DFT results

crystal; symmetry; system; method; remark; result; experiment
Pd2PtAl2; Cmc21; -; r2SCAN meta-GGA; -; "unscreened Drude ħω_p 4.71 eV; smallest eigenvalue of the unscreened plasma frequency tensor 4.29 eV; lowest plasmon frequency 18.40 eV; Q_LSP (−ε′/ε″) at 633 nm 0.30; percentage of solar radiation absorbed by an opaque slab 39 %; daylight transmittance of a 10 nm film 29 %"; -
Sr2Ag2TeSeF2; P4mm; -; r2SCAN meta-GGA; -; ΔE_f -2.21 eV atom⁻¹; -
K2CrO4; Pnma; on the r2SCAN+rVV10 structure; r2SCAN meta-GGA; of the electrons alone, at long wavelengths; "refraction index 1.66; double refraction 0.0173"; refractive index = 1.722 (tarapacaite, α, orthorhombic, single crystal, at 589 nm)
YCo2ZnGe2; P-3m1; -; r2SCAN meta-GGA; -; "closest Co–Ge contact distance 2.40 Å; closest Co–Zn contact distance 2.49 Å; closest Y–Ge contact distance 2.95 Å"; -
magnesium metagermanate; Pmma; -; HSE06 hybrid DFT; -; calculated bandgap 3.96 eV; MgGeO3 (Pbca): optical gap = 5.68 eV (polycrystal, 295 K, diffuse reflectance)
Hf4CuN2; Cmcm; -; r2SCAN meta-GGA; -; "mean net atomic charge of Hf from Bader analysis 1.47 e; mean net atomic charge of Cu from Bader analysis -1.87 e; mean net atomic charge of N from Bader analysis -2.01 e"; -
NiZnAsBr; P3m1; -; r²SCAN+rVV10; -; ΔE_f -0.51 eV atom⁻¹; -
Fe7Si; Fm-3m; -; r2SCAN meta-GGA; -; magnetization M 2.33 Bohr magnetons per atom; -
TaCoGe; Pnma; -; r2SCAN meta-GGA; -; "ρ 12.57 g/cm3; energy above the lowest-energy combination of other phases 116 meV atom⁻¹; energy of cohesion 5.85 eV atom⁻¹; DOS at the Fermi level 0.22 per eV per atom"; -
V3PdCu; I4mm; ε_biax = +1.5% in the (001) plane; DFT (PBEsol); -; atomic volume 13.1 A^3/atom; -
YbMgH4; Cmc2_1; -; r²SCAN shifted to the HSE06 gap; -; "n (E ∥ a, λ = 589 nm) 3.77; index of refraction along b at a wavelength of 589 nm 3.42; refractive index n in the crystallographic c direction at λ = 589 nm 3.53"; -
NaLiBeGeSe4; I-4; uniaxial [001] strain of +0.5%; DFT (PBEsol); -; "hole effective mass m_h* harmonically averaged over directions 0.643 m₀; E_strain 0.019 meV atom⁻¹; applied uniaxial stress (σ > 0 for tension) 0.064 GPa"; -